* Na₂O₂ (space group Immm): r2SCAN+rVV10 volume 12.7 Å³/atom [experiment: Na2O2 (P-62m): volume = 12.48 Å³/atom (diffraction)]
* K2IrInH6 (space group Fm-3m): r2SCANh magnetic moment 0.00 μB/atom
* CsInBiSb (space group C2/m): hybrid DFT (HSE06) calculated band gap 0.85 eV
* Ca2VN3 (space group P-1): r2SCAN+rVV10 density 3.45 g/cm³, energy above competing phases 77 meV/atom, cohesive energy 5.35 eV/atom
* MnKO₂ (space group Pmn2₁): DFT (PBEsol) magnetic moment 0.00 μB/atom
* KN3 (space group R-3m): SevenNet-l3i5 (machine-learned potential) (remark: without LO-TO splitting) highest zone-center phonon 2180 cm-1 [experiment: KN3 (I4/mcm): highest zone-centre phonon = 2030 cm⁻¹ (powder, IR spectroscopy)]
* ZrZnGa2 (space group P4/mmm): DFT (PBEsol) magnetic moment 0.00 μB/atom
* IrNiScSi₃ (space group I4/mmm): DFT (r2SCAN) formation energy -0.78 eV/atom
* HfGeSi₂O₈ (space group R3m): DFT (PBEsol) calculated band gap 3.84 eV
* AcB₆ (space group Pm-3m), wavelength: 555, thickness: 10: PBEsol, for the best-conducting or the mean polarisation energy of the lowest plasmon for the best-conducting or the mean polarisation 1.87 eV
* antifluorite Li₂Se (space group Fm-3m), +2% uniaxial strain along [111], other dimensions held: DFT (PBEsol) calculated smallest direct gap 3.227 eV
* Pd3Cu (space group I4/mmm), neutral Cu vacancy, 32-atom cell, Cu-rich: DFT (r2SCAN) (remark: doubtful: it includes the strain energy of another functional's geometry) formation energy 1.35 eV